The ionization potential of magnesium is 7.65 eV. In the gas phase, rhenium has an ionization potential of 7.83 eV as a free atom. Oxygen's ionization potential is 13.62 eV. In the gas phase, radon has an ionization potential of 10.75 eV as a free atom.